Formula; Symmetry; observed; Method; Remark; Formation energy from the elements [eV/atom]
CsRbLi2Hg2Te4; Cmm2; -; PBEsol+D3(BJ); doubtful: it includes the strain energy of another functional's geometry; -0.6
orthoferrite SmFeO3; -; formation enthalpy = -1367 kJ/mol, or -2.834 eV/atom (compiled experimental thermochemistry); r2SCAN+U; -; -2.8
Ho(C2O4)F·4H2O; C2/c; -; r2SCAN+rVV10; -; -1.6
ordered Ta1.25Nb0.75Pt; I4mm; -; r2SCAN+SOC; -; -0.5
TaW3; Fm-3m; -; r2SCAN; -; -0.1
AuGaSn; F-43m; -; r2SCAN+rVV10; -; -0.1
Sr2PI; R-3m; -; r2SCAN+rVV10; -; -1.7
Zr4PdAg; Cmmm; -; r2SCAN; -; -0.3
Mg4AsPN6; Cm; -; r2SCAN+D3(BJ); -; -0.9
B2 thallium bromide; -; formation enthalpy = -173.2 kJ/mol (298.15 K); optB86b-vdW; -; -0.9
C13H18O6; C2; -; r2SCAN+rVV10; -; -0.3
Al2S2Te; I41md; -; HSE06; -; -1.0